Computed values

formula & space group & case & functional & result & measured \\
\hline
HgP$_2$ & R3m & - & optPBE-vdW & c$_{33}$ 23.07 GPa; c$_{44}$ 2.64 GPa; ν$_{VRH}$ 0.260 & - \\
SrAlLaIn & P4mm & - & DFT (PBEsol) & c$_{33}$ 53.57 GPa; c$_{44}$ 37.85 GPa; orientationally averaged unscreened plasma frequency 3.533 eV; in-plane Drude plasma frequency 3.287 eV; intraband plasma energy for polarisation parallel to the c axis 3.979 eV; ρ$_{0λ}$ averaged over transport directions 19.24 10⁻¹⁶ Ω m² & - \\
MgLaCuGa2 & I-4m2 & - & DFT (PBEsol) & c$_{33}$ 104.9 GPa; c$_{44}$ 51.48 GPa; orientationally averaged unscreened plasma frequency 4.863 eV; in-plane Drude plasma frequency 4.531 eV; intraband plasma energy for polarisation parallel to the c axis 5.468 eV; ρ$_{0λ}$ averaged over transport directions 14.07 10⁻¹⁶ Ω m² & - \\
Co$_3$CrSc$_2$ & R-3m & - & r2SCAN meta-GGA & c$_{33}$ 313.4 GPa; c$_{44}$ 44.62 GPa; ν$_{VRH}$ 0.318; longitudinal sound speed in the polycrystalline material 6.360 km/s; v$_t$ (polycrystal) 3.285 km/s; Debye temperature from elastic constants 461.2 K & - \\
Hf$_3$PdRu$_2$ & P4/mmm & - & DFT (PBEsol) & c$_{33}$ 230.5 GPa; c$_{44}$ 73.95 GPa; ν$_{VRH}$ 0.340; longitudinal sound speed in the polycrystalline material 4.527 km/s; v$_t$ (polycrystal) 2.228 km/s; Debye temperature from elastic constants 289.9 K & - \\
O$_4$PTb & I4$_1$/amd & - & B3LYP & c$_{33}$ 366 GPa; c$_{44}$ 71.3 GPa; c$_{66}$ 18.3 GPa & - \\
La$_3$LuO & Pm-3m & - & r2SCAN meta-GGA & c$_{33}$ 84.16 GPa; c$_{44}$ 37.40 GPa; highest zone-center phonon frequency of the computed cell 310.0 cm⁻¹; ν$_{VRH}$ 0.268; longitudinal sound speed in the polycrystalline material 3.615 km/s; v$_t$ (polycrystal) 2.036 km/s & - \\
BiGdPd & F-43m & - & optB88-vdW & c$_{33}$ 123 GPa; c$_{44}$ 34.3 GPa; c$_{66}$ 34.3 GPa & - \\
C$_4$HfMoTa$_2$ & I-4m2 & - & HSE06 hybrid DFT & c$_{33}$ 711.4 GPa; c$_{44}$ 183.4 GPa; ν$_{VRH}$ 0.223 & - \\
NbIr2Al5 & I4/mmm & on the lattice of NbNi2Al5 & DFT (PBEsol) & c$_{33}$ 323.7 GPa; c$_{44}$ 141.3 GPa; ν$_{VRH}$ 0.258; longitudinal sound speed in the polycrystalline material 6.591 km/s; v$_t$ (polycrystal) 3.762 km/s; Debye temperature from elastic constants 519.7 K & - \\
θ-Al$_2$Cu & I4/mcm & - & HSE06 hybrid DFT & c$_{33}$ 210 GPa; c$_{44}$ 12.7 GPa; c$_{66}$ 55.8 GPa & - \\
As$_2$BiSb & R3m & - & HSE06+D3(BJ) & c$_{33}$ 57.15 GPa; c$_{44}$ 18.20 GPa; ν$_{VRH}$ 0.249 & - \\
CoP3 & Im-3 & - & MS2 & c$_{33}$ 338 GPa; c$_{44}$ 126 GPa; c$_{66}$ 126 GPa & - \\
Au$_2$CuPbTe$_4$ & I-42m & - & r2SCAN meta-GGA & c$_{33}$ 60.38 GPa; c$_{44}$ 17.82 GPa; ν$_{VRH}$ 0.392; longitudinal sound speed in the polycrystalline material 2.946 km/s; v$_t$ (polycrystal) 1.242 km/s; Debye temperature from elastic constants 132.9 K & - \\
A-type La$_2$O$_3$ & - & - & MS2 & c$_{33}$ 134 GPa; c$_{44}$ 62.7 GPa; c$_{66}$ 42.4 GPa & - \\
body-centered cubic Nb & - & - & optB88-vdW & c$_{33}$ 240 GPa & - \\
CoScSi & P4/nmm & - & r2SCAN meta-GGA & c$_{33}$ 186.4 GPa; c$_{44}$ 70.57 GPa; ν$_{VRH}$ 0.234; longitudinal sound speed in the polycrystalline material 6.989 km/s; v$_t$ (polycrystal) 4.117 km/s; Debye temperature from elastic constants 550.0 K & - \\
GaInN$_2$Sc$_4$ & P-6m2 & - & DFT (PBEsol) & c$_{33}$ 218.2 GPa; c$_{44}$ 70.13 GPa; ν$_{VRH}$ 0.223; longitudinal sound speed in the polycrystalline material 6.501 km/s; v$_t$ (polycrystal) 3.884 km/s; Debye temperature from elastic constants 507.2 K & - \\
Be$_4$Cd$_2$Se$_3$Te$_3$ & P3m1 & - & r2SCAN meta-GGA & c$_{33}$ 131.3 GPa; c$_{44}$ 24.13 GPa; ν$_{VRH}$ 0.287; longitudinal sound speed in the polycrystalline material 4.286 km/s; v$_t$ (polycrystal) 2.342 km/s; Debye temperature from elastic constants 270.8 K & - \\
rutile ZnF2 & P42/mnm & - & vdW-DF3-opt2 & c$_{33}$ 192 GPa; c$_{44}$ 34.0 GPa; c$_{66}$ 80.1 GPa & C33 = 192.2 GPa, C44 = 39.5 GPa, C66 = 80.7 GPa \\
LiPt$_8$ & I4/mmm & on the lattice of Pt8Cu & DFT (PBEsol) & c$_{33}$ 336.8 GPa; c$_{44}$ 121.3 GPa; ν$_{VRH}$ 0.324; longitudinal sound speed in the polycrystalline material 4.372 km/s; v$_t$ (polycrystal) 2.231 km/s; Debye temperature from elastic constants 304.1 K & - \\
Zr2TiVN4 & P3m1 & - & DFT (PBEsol) & c$_{33}$ 574.5 GPa; c$_{44}$ 89.62 GPa; ν$_{VRH}$ 0.291; longitudinal sound speed in the polycrystalline material 8.218 km/s; v$_t$ (polycrystal) 4.458 km/s; Debye temperature from elastic constants 680.4 K & - \\
rock-salt EuO & - & - & LAK & c$_{33}$ 214 GPa; c$_{44}$ 54.4 GPa; c$_{66}$ 54.4 GPa & C44 = 54.2 GPa (single crystal, 78 K, ultrasonic velocities) \\
Cu$_4$IrPt$_5$ & P4/mmm & - & DFT (PBEsol) & c$_{33}$ 272.6 GPa; c$_{44}$ 106.5 GPa; ν$_{VRH}$ 0.348; longitudinal sound speed in the polycrystalline material 4.493 km/s; v$_t$ (polycrystal) 2.169 km/s; Debye temperature from elastic constants 304.6 K & - \\
Ni12AlBi3 & P4/mmm & - & DFT (PBEsol) & c$_{33}$ 230.8 GPa; c$_{44}$ 76.63 GPa; ν$_{VRH}$ 0.330; longitudinal sound speed in the polycrystalline material 4.853 km/s; v$_t$ (polycrystal) 2.446 km/s; Debye temperature from elastic constants 349.3 K & - \\
N$_2$O$_6$Sr & Pa-3 & - & HSE06+D3 & c$_{33}$ 47.1 GPa; c$_{44}$ 18.4 GPa; c$_{66}$ 18.4 GPa & C44 = 14.32 GPa (single crystal) \\
HfV$_5$W$_2$ & I4/mmm & - & DFT (PBEsol) & c$_{33}$ 307.8 GPa; c$_{44}$ 42.22 GPa; ν$_{VRH}$ 0.379; longitudinal sound speed in the polycrystalline material 4.959 km/s; v$_t$ (polycrystal) 2.192 km/s; Debye temperature from elastic constants 302.0 K & - \\
Fr2NbSeBr5 & I4mm & - & DFT (PBEsol) & c$_{33}$ 15.80 GPa; c$_{44}$ 6.59 GPa; ν$_{VRH}$ 0.284; longitudinal sound speed in the polycrystalline material 1.862 km/s; v$_t$ (polycrystal) 1.022 km/s; Debye temperature from elastic constants 104.0 K & - \\
VNb3C2P2 & P3m1 & - & DFT (PBEsol) & c$_{33}$ 410.5 GPa; c$_{44}$ 210.8 GPa; ν$_{VRH}$ 0.237; longitudinal sound speed in the polycrystalline material 8.092 km/s; v$_t$ (polycrystal) 4.748 km/s; Debye temperature from elastic constants 671.6 K & - \\
zinc-blende GaP & - & - & vdW-DF3-opt2 & c$_{33}$ 127 GPa; c$_{44}$ 65.1 GPa; c$_{66}$ 65.1 GPa & C44 = 71.6 GPa (293 K) \\
W & Im-3m & - & HSE06 hybrid DFT & c$_{33}$ 596 GPa; c$_{44}$ 172 GPa; c$_{66}$ 172 GPa & C44 = 151.4 GPa (bcc, single crystal, 298 K) \\
Ni$_2$Si & Pnma & - & r2SCAN+rVV10 & c$_{33}$ 372 GPa; c$_{44}$ 66.0 GPa; c$_{66}$ 81.3 GPa & - \\